## KBaPSe4 [Pnma]
r2SCAN+rVV10 results
atomic volume: 30.9 Å^3/atom
expt.: volume 30.97 Å³/atom (diffraction)

## CaLiI3 [P21/m]
r2SCAN+rVV10 results
C44: 9.6 GPa
C55: 3.5 GPa
C66: 6.2 GPa
C15: -4.7 GPa
C25: -1.0 GPa
C35: 0.7 GPa

## Zn15Mg2La2 [R-3m]
r2SCAN results
atomic volume: 16.9 Å^3/atom

## ordered MnS0.25Se0.75 [Cm]
MACE-MPA-0 (machine-learned potential) results
remark: not the ground state
lowest zone-center optical phonon frequency (negative if imaginary): 43.68 cm-1

## ScI3 [R-3], nanosheet, 4-layer slab
MACE-MPA-0+D3(BJ) (machine-learned potential) results
cleaving energy: 0.25 J m-2

## V5K3O14 [P31m]
r2SCAN+rVV10 results
shear modulus: 24 GPa
Young's modulus (Y): 63 GPa

## CuPdFe [P21/m]
r2SCAN results
formation energy: -0.04 eV atom⁻¹

## Mg2Cd3Se5 [R-3m], +5.4% shear strain between [1-100] and [11-20]
PBEsol results
remark: doubtful: the gap is so narrow that the bands may be crossed or inverted
calculated bandgap: 0.06 eV

## ordered Ba0.2Ca0.8Zn [P4/mmm]
r2SCAN results
CIE 1976 lightness: 80
CIELAB red-green coordinate a*: -2
CIELAB b*: 0.00
CIELAB chroma C*: 2

## SiH4 [I-43m], (111) biaxial strain, ε∥ = -2.4%, ε⊥ = 0
r2SCAN+rVV10 results
elastic strain energy: 1.240 meV atom⁻¹
mean in-plane stress σ∥ (positive = tensile): -0.409 GPa

## Fe2YB2 [I4/mmm]
r2SCAN results
D_calc: 6.19 g/cm3
ΔE vs. competing phases: 48 meV atom⁻¹
atomisation energy per atom: 5.51 eV atom⁻¹
electronic density of states at the Fermi level N(EF): 0.33 per eV per atom

## PdAs2 [C2/c]
r2SCAN results
calculated bandgap: 0.53 eV

## CuNa2F4 [P21/c]
r2SCAN+U results
formation energy: -2.54 eV atom⁻¹

## Cs5K3Cl8 [R-3m]
r2SCAN + SOC results
magnitude of the valence-band spin splitting: 0.00 meV
valence-band spin-splitting constant: 0.00 eV Å
spin-splitting energy ΔE (CB): 0.00 meV
spin-splitting coefficient αCB: 0.00 eV Å

## ordered Ca4As0.5P2.5 [I-4]
r2SCAN results
ħω_p: 1.92 eV
vF,rms: 2.01 ×10⁵ m/s
ρ0λ product: 30.8 ×10⁻¹⁶ Ω m²

## ZnAu4Y2Si3 [P-4m2]
r2SCAN results
shear modulus: 41.3 GPa
Young's modulus (Y): 111 GPa
Poisson ratio: 0.35
D_calc: 9.97 g/cm3
K: 124 GPa
elastic anisotropy index Aᵁ: 0.21

## MgCu2O4 [Fd-3m]
r2SCAN results
largest atom-resolved magnetic moment: 1.04 μB
saturation magnetization: 0.65 T
energy change from FM to the most stable non-FM ordering: 9 meV per magnetic atom

## VK2O2F3 (101) surface [Pnma], outermost layer 2 O, subsurface K, from the bulk band edges
r2SCAN results
valence band maximum below the vacuum level: 6.51 eV

## Ba3In2PaO9 [P-3m1]
r2SCAN results
maximum ρλ over the transport axes: 92.1 ×10⁻¹⁶ Ω m²
spin polarization of the current: -95 %

## GaNi2Y6 [Immm]
r2SCAN results
maximum ρλ over the transport axes: 39.3 ×10⁻¹⁶ Ω m²

## Mn2Te3O8 [C2/c]
r2SCAN+U, with HSE06's ε∞ results
low-frequency dielectric constant: 16.7

## Sc5BSe4 [I4/m]
r2SCAN results
remark: metallic, and in good metals electrons carry most of the heat
Pugh's ductility index (B/G): 1.45
speed of longitudinal sound waves: 5.86 km s⁻¹
vt: 3.51 km s⁻¹
average sound velocity: 3.88 km s⁻¹
Debye temperature (ΘD): 430 K
minimum lattice thermal conductivity κ_min: 0.99 W/(m·K)

## B3 BeS, vanadium substituting for beryllium, growth conditions giving the lowest defect formation energy
r2SCAN with HSE06 band edges results
E_form (EF at midgap): 1.88 eV

## vacancy-ordered double perovskite Cs2SnBr6 [Fm-3m]
PBEsol+D3(BJ)-ATM results
lowest zone-center optical phonon frequency (negative if imaginary): 37.37 cm-1
linear birefringence (e-ray index minus o-ray index): 0.000